Computed values

Within r2SCAN, triclinic CuHg2As2O8 (space group P-1) (remark: doubtful: two programs disagree under PBEsol) is found to have a volume per atom of 14.5 Å^3/atom.

cubic TaPt3 (space group Pm-3m) was studied in BLYP, where its volume per atom equals 16.7 Å^3/atom. Experiment gives TaPt3 (Pmmn) a volume of 15.39 Å³/atom (diffraction).

Within r2SCAN, tetragonal LaScHfIr2 (space group I-4m2) is found to have a volume per atom of 22.2 Å^3/atom.

Within r2SCAN, tetragonal Zr4PdPt (space group P4/mcc) is found to have a volume per atom of 20.2 Å^3/atom.

trigonal HfTi2C3 (space group P-3m1) (pressurized to 10 GPa) was studied in r2SCAN, where its volume per atom equals 12.5 Å^3/atom.

hexagonal cerium tribromide (CeBr3) (space group P6_3/m) was studied in r2SCAN+U, where its volume per atom equals 31.3 Å^3/atom.

monoclinic RbNaInF5 (space group C2/c) was studied in r2SCAN, where its volume per atom equals 17.8 Å^3/atom.

trigonal Fe2AgGe (space group P-3) was studied in r2SCAN, where its volume per atom equals 14.5 Å^3/atom.